## monoclinic Tl<sub>2</sub>NpSnS<sub>4</sub> (space group P2/m)
HSE06 hybrid DFT results
theoretical min. direct gap: 1.06 eV

## Na2SrP4O12 (space group P4/nbm)
HSE06 hybrid DFT results
theoretical min. direct gap: 7.45 eV
theoretical SOC-corrected band gap: 7.45 eV

## BaY2Te4 (space group Pnma)
HSE06 hybrid DFT results
theoretical min. direct gap: 1.41 eV
theoretical SOC-corrected band gap: 1.17 eV

## monoclinic C<sub>7</sub>H<sub>4</sub>BrN (space group P2<sub>1</sub>/c)
HSE06 hybrid DFT results
theoretical min. direct gap: 4.51 eV
theoretical SOC-corrected band gap: 4.49 eV

## Cd2ScPaO6 (space group R3)
HSE06 hybrid DFT results
theoretical min. direct gap: 4.26 eV
theoretical SOC-corrected band gap: 4.04 eV
theoretical minimum vertical band gap in the presence of SOC: 4.25 eV

## cubic perovskite TlMnCl<sub>3</sub>
rVV10 results
theoretical min. direct gap: 2.27 eV

## tetragonal BaHfN<sub>2</sub> (space group P4/nmm)
HSE06 hybrid DFT results
theoretical min. direct gap: 2.32 eV
theoretical SOC-corrected band gap: 2.21 eV
theoretical minimum vertical band gap in the presence of SOC: 2.21 eV
lab value: smallest direct gap 2.18 eV (298 K, diffuse reflectance), band gap 2.17 eV (polycrystal, optical absorption edge)

## monoclinic Cd(NH<sub>3</sub>)<sub>2</sub>Cl<sub>2</sub> (space group C2/m)
HSE06 hybrid DFT results
theoretical min. direct gap: 5.09 eV
theoretical SOC-corrected band gap: 5.08 eV

## monoclinic Rb<sub>2</sub>ScNpSe<sub>4</sub> (space group P2/m)
HSE06 hybrid DFT results
theoretical min. direct gap: 1.46 eV

## K3Sm(BO3)2 (space group Pnma)
HSE06 hybrid DFT results
remark: 4f levels left out
theoretical min. direct gap: 5.15 eV

## Na2Ce2USe6 (space group C2/m)
HSE06 hybrid DFT results
theoretical min. direct gap: 2.57 eV

## InSiP3 (space group Pnma)
HSE06 hybrid DFT results
theoretical min. direct gap: 0.95 eV
theoretical SOC-corrected band gap: 0.50 eV

## rhombohedral Ba<sub>3</sub>CdRuO<sub>6</sub> (space group R-3c)
HSE06 hybrid DFT results
theoretical min. direct gap: 1.79 eV

## rhombohedral Na<sub>2</sub>Zn(CO<sub>3</sub>)<sub>2</sub> (space group R-3)
r2SCAN meta-GGA results
theoretical min. direct gap: 5.03 eV

## monoclinic C<sub>8</sub>H<sub>6</sub>Br<sub>2</sub>Cl<sub>2</sub>CuN<sub>4</sub> (space group P2<sub>1</sub>/c)
HSE06 hybrid DFT results
theoretical min. direct gap: 2.69 eV

## monoclinic Y<sub>4</sub>Al<sub>2</sub>O<sub>9</sub> (space group P2<sub>1</sub>/c)
HSE06 hybrid DFT results
theoretical min. direct gap: 6.09 eV
theoretical SOC-corrected band gap: 6.04 eV
crystallographic density D<sub>x</sub>: 4.53 g/cm³
decomposition energy (negative if stable): 13 meV/atom
lab value: density 4.497 g/cm³ (ceramic, 99.5% dense, spark plasma sintered at 1800 C, Archimedes)